{"compound": "BiReO5 (bismuth rhenium oxide)", "space_group": "P-1, #2", "method": "rev-vdW-DF2", "ρ [g cm⁻³]": 6.84}
{"compound": "MnCo3Al2Ga2 intermetallic", "space_group": "P4/mmm, #123", "system": "superlattice with 4/4 periodicity", "method": "PBEsol", "ρ [g cm⁻³]": 7.568, "mean nearest-neighbor separation [Å]": 2.461, "lattice parameter a [Å]": 2.808, "lattice parameter c [Å]": 23.66, "mean nearest-neighbour (NN) distance of gallium for a coordination number of 8 [Å]": 2.479, "mean nearest-neighbour (NN) distance of aluminum for a coordination number of 8 [Å]": 2.474}
{"compound": "Tl2CdZnF6 (thallium cadmium zinc fluoride)", "space_group": "Fm-3m, #225", "method": "HSE06", "ρ [g cm⁻³]": 7.335, "mean nearest-neighbor separation [Å]": 2.270, "lattice parameter a [Å]": 8.593, "mean Tl-site bond distance (CN = 12) [Å]": 3.039}
{"compound": "CaZrV2O8 (calcium zirconium vanadium oxide)", "space_group": "I-4m2, #119", "method": "r²SCAN", "ρ [g cm⁻³]": 3.97, "E_hull (compound itself excluded from the hull) [meV per atom]": -11, "cohesion energy [eV atom⁻¹]": 6.39}
{"compound": "amorphous In0.64Ga0.36O1.5", "method": "r2SCAN+rVV10", "remark": "a learned potential made the glass", "mass density [g cm⁻³]": 6.42}
{"compound": "LaPd6ThSe4S4", "space_group": "P2/m, #10", "method": "r²SCAN", "ρ [g cm⁻³]": 7.34, "E_hull (compound itself excluded from the hull) [meV per atom]": 13, "cohesion energy [eV atom⁻¹]": 4.58, "DOS(EF) [per eV per atom]": 0.24}
{"compound": "amorphous B32Co57P11", "method": "r²SCAN", "remark": "a learned potential made the glass", "mass density [g cm⁻³]": 7.42}
{"compound": "Y4CN", "space_group": "Imma, #74", "method": "r²SCAN", "ρ [g cm⁻³]": 4.83, "E_hull (compound itself excluded from the hull) [meV per atom]": 40, "cohesion energy [eV atom⁻¹]": 5.64, "DOS(EF) [per eV per atom]": 0.58}
{"compound": "LuFe4B", "space_group": "P6/mmm", "method": "r²SCAN", "ρ [g cm⁻³]": 8.89, "E_hull (compound itself excluded from the hull) [meV per atom]": 34, "cohesion energy [eV atom⁻¹]": 5.05, "DOS(EF) [per eV per atom]": 0.36}
{"compound": "amorphous Si36As24Te40", "method": "r2SCAN+rVV10", "remark": "a learned potential made the glass", "mass density [g cm⁻³]": 4.280, "tensile modulus [GPa]": 26.647, "average coordination number": 2.967, "average bond distance [Å]": 2.486, "formation energy [eV atom⁻¹]": 0.046}
{"compound": "KRu2S2", "space_group": "I4/mmm", "method": "r²SCAN", "ρ [g cm⁻³]": 5.23, "E_hull (compound itself excluded from the hull) [meV per atom]": 15, "cohesion energy [eV atom⁻¹]": 4.55, "DOS(EF) [per eV per atom]": 0.26}
{"compound": "Pt2TiGe", "space_group": "Pmm2", "method": "r²SCAN", "ρ [g cm⁻³]": 12.54, "E_hull (compound itself excluded from the hull) [meV per atom]": 96, "cohesion energy [eV atom⁻¹]": 5.76, "DOS(EF) [per eV per atom]": 0.42}
{"compound": "Hf2AlC MAX phase", "space_group": "P63/mmc, #194", "method": "r²SCAN", "ρ [g cm⁻³]": 9.936, "mean nearest-neighbor separation [Å]": 2.446, "lattice parameter a [Å]": 3.264, "lattice parameter c [Å]": 14.34, "mean Hf-site bond distance (CN = 3) [Å]": 2.261, "measured": "density 9.94 g/cm³ (theoretical density from lattice parameters), a = 3.276, c = 14.363 Å"}
{"compound": "amorphous Ge40S8.2Si19Te32.8", "method": "a learned potential", "mass density [g cm⁻³]": 4.513, "number density [atoms/nm³]": 34.458, "average coordination number": 3.213}
{"compound": "chalcopyrite BeSiAs2", "method": "r²SCAN", "ρ [g cm⁻³]": 4.099, "mean nearest-neighbor separation [Å]": 2.283, "lattice parameter a [Å]": 5.334, "lattice parameter c [Å]": 10.65, "mean Be-site bond distance (CN = 4) [Å]": 2.257}
{"compound": "amorphous Ti0.69Nb0.19Bi0.12O2.035", "method": "r2SCAN+rVV10", "remark": "a learned potential made the glass", "mass density [g cm⁻³]": 4.83}
{"compound": "AgZn2InPo4", "space_group": "I-4, #82", "method": "r²SCAN", "ρ [g cm⁻³]": 7.18, "cohesion energy [eV atom⁻¹]": 2.36, "DOS(EF) [per eV per atom]": 0.003}
{"compound": "Mn2FeRu", "space_group": "F-43m", "method": "r²SCAN", "ρ [g cm⁻³]": 8.14}
{"compound": "Ba2RhGa7 intermetallic", "space_group": "P-4m2, #115", "method": "r²SCAN", "ρ [g cm⁻³]": 6.60}
{"compound": "amorphous Se0.7Ge0.3", "method": "r2SCAN+rVV10", "remark": "a learned potential made the glass", "mass density [g cm⁻³]": 4.05}
{"compound": "L21 Rh2MnSn", "method": "r²SCAN", "ρ [g cm⁻³]": 10.31, "E_hull (compound itself excluded from the hull) [meV per atom]": -82, "cohesion energy [eV atom⁻¹]": 4.94, "DOS(EF) [per eV per atom]": 0.29}
{"compound": "LaY2BiTa2O12", "space_group": "P2/c, #13", "method": "r²SCAN", "ρ [g cm⁻³]": 7.61, "E_hull (compound itself excluded from the hull) [meV per atom]": 26, "cohesion energy [eV atom⁻¹]": 6.66}
{"compound": "Ca2LaNi5 intermetallic", "space_group": "P-3m1, #164", "method": "r2SCAN+rVV10", "ρ [g cm⁻³]": 5.11, "E_hull (compound itself excluded from the hull) [meV per atom]": 57, "cohesion energy [eV atom⁻¹]": 4.27, "DOS(EF) [per eV per atom]": 0.60}
{"compound": "K3Pd2O4 (potassium palladium oxide)", "space_group": "Cmcm, #63", "method": "r²SCAN", "ρ [g cm⁻³]": 4.12}